| crystal | symmetry | method | volume [Å3/atom] | experiment |
|---|---|---|---|---|
| AgAuCd2 | Fm-3m | r2SCAN | 18.7 | volume 18.35 Å³/atom (diffraction) |
| C6HfZr5 | #191 | TM | 13.3 | - |
| Ag2PdAuCl8 | P-1 | r2SCAN+rVV10 | 23.4 | - |
| K2CdSnCl6 | R3 | r2SCAN | 29.6 | - |
| BaBi2In4 | #136 | r2SCAN+rVV10 | 31.8 | - |
| AuO2Sc | #166 | vdW-DF2 | 15.0 | - |
| AlCaHSn | #156 | HSE06 | 20.6 | - |
| ordered Mg2PtGe0.5Si0.5 | #187 | r2SCAN | 17.2 | - |